Computed values

DFT (LDA) predicts that LaRh2Si2 in I4/mmm has a mean atomic volume of 17 Å³/atom.
DFT (r2SCAN) predicts that C2 Eu1 Mg1 O6 in R32 has a mean atomic volume of 12 Å³/atom.
r²SCAN+D3(BJ) gives cubic perovskite RbMgF3 a mean atomic volume of 13 Å³/atom.
DFT (PBEsol) gives 4Hb-TaSe2 in P6_3/mmc a mean atomic volume of 21 Å³/atom. When it is measured, the volume is 21.75 Å³/atom (diffraction).